calcium cyanamide (CaCN2) (space group R-3m) by PET-OMAD-S (machine-learned potential) -> coefficient of linear expansion at room temperature averaged over the three principal axes 8.659 ppm/°C, thermodynamic Grüneisen parameter γ<sub>th</sub> at room temperature 0.859, isobaric heat capacity at room temperature 69.32 J/(mol K), standard entropy at 298.15 K 72.68 J/(mol K) [measured: heat capacity 83.2 J/(mol K) (F5_1, 298 K), standard entropy 81.6 J/(mol K) (F5_1, 298 K)]
B2 LuPd by PET-OMAD-S (machine-learned potential) -> coefficient of linear expansion at room temperature averaged over the three principal axes 15.68 ppm/°C, thermodynamic Grüneisen parameter γ<sub>th</sub> at room temperature 2.283, isobaric heat capacity at room temperature 50.74 J/(mol K), standard entropy at 298.15 K 98.18 J/(mol K)
LaYV2O8 (space group I-4m2) by PBEsol -> coefficient of linear expansion at room temperature averaged over the three principal axes 3.615 ppm/°C, thermodynamic Grüneisen parameter γ<sub>th</sub> at room temperature 0.596, isobaric heat capacity at room temperature 226.3 J/(mol K), standard entropy at 298.15 K 245.5 J/(mol K)
tetragonal palladium oxide (PdO) by PET-OMAD-S (machine-learned potential) -> coefficient of linear expansion at room temperature averaged over the three principal axes 5.492 ppm/°C, thermodynamic Grüneisen parameter γ<sub>th</sub> at room temperature 0.982, isobaric heat capacity at room temperature 38.88 J/(mol K), standard entropy at 298.15 K 41.78 J/(mol K) [measured: linear thermal expansion coefficient 6.7 10⁻⁶/K (tetragonal, along a, 293 to 1023 K), heat capacity 7.53 cal/(mol K) (298 K), standard entropy 9.3 cal/(mol K) (298 K)]
rhodium aluminide (RhAl) (space group R-3m) by PBEsol -> coefficient of linear expansion at room temperature averaged over the three principal axes 8.658 ppm/°C, thermodynamic Grüneisen parameter γ<sub>th</sub> at room temperature 1.960, isobaric heat capacity at room temperature 45.44 J/(mol K), standard entropy at 298.15 K 50.54 J/(mol K)
rock-salt MgSe (space group Fm-3m) by r2SCAN -> coefficient of linear expansion at room temperature averaged over the three principal axes 16.86 ppm/°C, thermodynamic Grüneisen parameter γ<sub>th</sub> at room temperature 1.777, isobaric heat capacity at room temperature 48.26 J/(mol K), standard entropy at 298.15 K 65.26 J/(mol K) [measured: heat capacity 47.98 J/(mol K) (rock salt, 298 K), standard entropy 62.76 J/(mol K) (rock salt, 298 K)]
barium oxide (BaO) (space group F-43m) by PBEsol -> coefficient of linear expansion at room temperature averaged over the three principal axes 4.033 ppm/°C, thermodynamic Grüneisen parameter γ<sub>th</sub> at room temperature 0.439, isobaric heat capacity at room temperature 45.62 J/(mol K), standard entropy at 298.15 K 68.42 J/(mol K) [measured: BaO (Fm-3m): standard entropy 70.4 J/(mol K) (298 K); BaO (NaCl type, Fm-3m): linear thermal expansion coefficient 12.8 10⁻⁶/K (mean coefficient on heating, labelled alpha-1000); BaO (rock salt, Fm-3m): Grüneisen parameter 1.555 (280 K), heat capacity 47.28 J/(mol K) (298 K)]
zinc blende indium nitride (InN) by r2SCAN -> coefficient of linear expansion at room temperature averaged over the three principal axes 3.767 ppm/°C, thermodynamic Grüneisen parameter γ<sub>th</sub> at room temperature 0.764, isobaric heat capacity at room temperature 39.02 J/(mol K), standard entropy at 298.15 K 44.96 J/(mol K) [measured: InN (P63mc): standard entropy 10.4 cal/(mol K) (298.15 K); InN (wurtzite, P63mc): linear thermal expansion coefficient 3.8 10⁻⁶/K (298 K), heat capacity 41.8 J/(mol K) (300 K)]
B1 magnesium telluride (MgTe) by PBEsol -> coefficient of linear expansion at room temperature averaged over the three principal axes 18.57 ppm/°C, thermodynamic Grüneisen parameter γ<sub>th</sub> at room temperature 1.808, isobaric heat capacity at room temperature 49.42 J/(mol K), standard entropy at 298.15 K 79.30 J/(mol K) [measured: MgTe (phase not stated): standard entropy 74.48 J/(mol K) (298.15 K)]
thortveitite (Sc2Si2O7) (space group C2/m) by r2SCAN -> coefficient of linear expansion at room temperature averaged over the three principal axes 2.131 ppm/°C, thermodynamic Grüneisen parameter γ<sub>th</sub> at room temperature 0.459, isobaric heat capacity at room temperature 181.7 J/(mol K), standard entropy at 298.15 K 158.1 J/(mol K) [measured: linear thermal expansion coefficient 5.4 10⁻⁶/K (polycrystal, 295 to 1523 K, dilatometry up to 1250 °C)]
MgAuSb (space group F-43m) by r2SCAN -> coefficient of linear expansion at room temperature averaged over the three principal axes 14.45 ppm/°C, thermodynamic Grüneisen parameter γ<sub>th</sub> at room temperature 1.960, isobaric heat capacity at room temperature 73.98 J/(mol K), standard entropy at 298.15 K 118.89 J/(mol K)
carbon (C) (space group Fd-3m) by PBEsol -> coefficient of linear expansion at room temperature averaged over the three principal axes 1.033 ppm/°C, thermodynamic Grüneisen parameter γ<sub>th</sub> at room temperature 0.753, isobaric heat capacity at room temperature 6.296 J/(mol K), standard entropy at 298.15 K 2.351 J/(mol K) [measured: linear thermal expansion coefficient 1 10⁻⁶/K (diamond, below 500 C), Grüneisen parameter 1.1 (diamond, 298 K, from expansion), heat capacity 6.25 J/(mol K) (diamond), standard entropy 2.4 J/(mol K) (diamond, 298 K)]
Mg<sub>2</sub>CuAgSb<sub>2</sub> (space group P-4m2) by PBEsol -> coefficient of linear expansion at room temperature averaged over the three principal axes 16.15 ppm/°C, thermodynamic Grüneisen parameter γ<sub>th</sub> at room temperature 1.813, isobaric heat capacity at room temperature 147.36 J/(mol K), standard entropy at 298.15 K 220.20 J/(mol K)
L10 PdCu by PBEsol -> coefficient of linear expansion at room temperature averaged over the three principal axes 12.17 ppm/°C, thermodynamic Grüneisen parameter γ<sub>th</sub> at room temperature 2.191, isobaric heat capacity at room temperature 49.34 J/(mol K), standard entropy at 298.15 K 69.76 J/(mol K)
CaMg<sub>2</sub>As<sub>2</sub> (space group P-3m1) by PBEsol -> coefficient of linear expansion at room temperature averaged over the three principal axes 13.50 ppm/°C, thermodynamic Grüneisen parameter γ<sub>th</sub> at room temperature 1.280, isobaric heat capacity at room temperature 117.70 J/(mol K), standard entropy at 298.15 K 154.65 J/(mol K)
rock-salt SrSe (space group Fm-3m) by PET-OMAD-S (machine-learned potential) -> coefficient of linear expansion at room temperature averaged over the three principal axes 18.06 ppm/°C, thermodynamic Grüneisen parameter γ<sub>th</sub> at room temperature 1.673, isobaric heat capacity at room temperature 49.86 J/(mol K), standard entropy at 298.15 K 82.16 J/(mol K)